First-principles data

- FeCoP4 (No. 10): r2SCAN states at the Fermi level per eV per atom of its element (Fe 3d) 0.30, states at the Fermi level per eV per atom of its element (Co 3d) 0.13, states at the Fermi level per eV per atom of its element (P 3p) 0.071
- AlInAs2(100) [zincblende (110)] covered by FeCo(110): r2SCAN+rVV10 with HSE06 band edges (remark: this method failed a lab check: a barrier's change between two metals on one substrate) electron barrier 0.27 eV, hole barrier 1.13 eV
- Ag6NiRh2Au3 (No. 65): r2SCAN formation energy 0.14 eV per atom
- Mg6In2C (No. 123): PBEsol (remark: doubtful: the average over energy may be far from the value at the Fermi level itself, and can even change the other way) density of states within about 0.2 eV of the Fermi level 0.364 states/eV per atom
- CsSbSe2 (P21/c): r2SCAN bulk modulus 16 GPa
- Sc5Ag4Si (No. 123): OFR2 (remark: doubtful: the average over energy may be far from the value at the Fermi level itself, and can even change the other way) density of states within about 0.2 eV of the Fermi level 0.799 states/eV per atom
- Ag2BeGeSe4 (No. 82), Se-on-Ge antisite (Se_Ge), in the growth environment that most promotes this defect: r2SCAN with HSE06 band edges (remark: further charges may be stable) formation energy with Fermi level at valence band top (charge 0) 1.58 eV, formation energy with Fermi level at valence band top (charge -1) 2.85 eV, formation energy with Fermi level at valence band top (charge -2) 4.40 eV
- Ag3PS4 (No. 218): r2SCAN volume 20.8 Å³ per atom [measured: Ag3PS4 (Pmn21): volume 21.32 Å³/atom (diffraction)]
- NaCl-type CaSe, using the r2SCAN-rVV10 relaxed structure: DD-RSH-CAM with spin-orbit coupling calculated band gap 3.46 eV [measured: band gap 3.85 eV (NaCl structure, 2 K, indirect, X-Gamma)]
- Sr2Rh3IrSn4 (No. 115): r2SCAN absorption of a small sphere in water (400 to 700 nm) 28 μm²/μm³, absorption of a small sphere in water (700 to 1350 nm) 5.4 μm²/μm³
- ordered TaWS3.5Te0.5 (No. 156), P substituting for S (P_S) (site 5 of 7), 1/21 substitution: HSE06+D3(BJ) substitution energy 2.38 eV
- Tl2GeTe5 (No. 127): r2SCAN+rVV10 states at the Fermi level per eV per atom of its element (Tl 6s) 0.008, states at the Fermi level per eV per atom of its element (Tl 6p) 0.008, states at the Fermi level per eV per atom of its element (Ge 4s) 0.007, states at the Fermi level per eV per atom of its element (Ge 4p) 0.003, states at the Fermi level per eV per atom of its element (Te 5s) 0.001, states at the Fermi level per eV per atom of its element (Te 5p) 0.037
- Y3Cu2Al4 (No. 12): r2SCAN permittivity at 633 nm (ε1) -4.4, permittivity at 633 nm (ε2) 13
- Cd3Zn2TeSe4 (Imm2), holes: r2SCAN + SOC (remark: The undoped crystal's own electrons and holes change the coefficient by 10 μV/K or more up to 10¹⁸ per cm³ at 900 K, and the second set's often at heavier doping and lower temperature too. Those values hang on the gap, and on giving electrons and holes the same relaxation time. r2SCAN usually makes a gap too narrow. HSE06 gives these bands a gap of 1.21 eV) Seebeck coefficient at 300 K (doping 1e+18 per cm³) 505 μV/K, Seebeck coefficient at 300 K (doping 1e+19 per cm³) 308 μV/K, Seebeck coefficient at 300 K (doping 1e+20 per cm³) 119 μV/K, Seebeck coefficient at 300 K (doping 1e+21 per cm³) 17 μV/K
- TaPt6Zn (No. 123): r2SCAN nearest neighbours (Pt–Pt) 2.76 Å, nearest neighbours (Ta–Pt) 2.76 Å, nearest neighbours (Pt–Zn) 2.79 Å
- Ca2Au3Ga (No. 25): r2SCAN reflectance (450 nm) 55 %, reflectance (550 nm) 47 %, reflectance (633 nm) 55 %, reflectance (650 nm) 60 %